Computed values

crystal  space group  system  method  remark  result  experiment
SnSeS  I212121  -  r²SCAN+rVV10  doubtful: it relaxed to a cell whose proportions differ from the given one's by over 8%  enthalpy of formation -0.43 eV/atom  -
CaRhIrSi2  I-4m2  -  DFT (r2SCAN)  -  total DOS at the Fermi energy calculated with SOC 0.26 per eV per atom; cohesion energy calculated with SO coupling 5.63 eV/atom  -
Ba3SrMg4  P4/mmm  under uniaxial strain of +1.5% in the [001] direction  hybrid DFT (HSE06)  -  density of states within about 0.2 eV of the Fermi energy 0.678 states/eV per atom  -
Zr4In2BO  P-3m1  -  DFT (PBEsol)  without LO-TO splitting  highest optical phonon frequency at Γ 562 1/cm  -
Pd5B2  C2/c  -  DFT (r2SCAN)  -  magnetization M 0.00 Bohr magnetons per atom  -
hcp Re  P63/mmc  -  DFT (r2SCAN)  -  electron-phonon interaction constant λ_el-ph 0.83; partial λ of the lowest three phonon branches relative to λ_tot 62 %; T_c 6.2 K; anisotropic T_c 6.9 K; Tc (McMillan) 6.5 K; T_c^AD 6.7 K  electron–phonon coupling constant 0.46 (by McMillan's formula, McMillan formula from Tc and Debye temperature), superconducting temperature 1.7 K (bulk)
NaBaScBr6  P-31c  -  r²SCAN+rVV10  -  energy above the convex hull 55 meV/atom; E_coh 3.89 eV/atom; D_calc 3.75 g/cm³  -
FeAu5  C2/m  -  DFT (r2SCAN)  -  maximum ρλ over the transport axes 17.9 ×10⁻¹⁶ Ω m²  -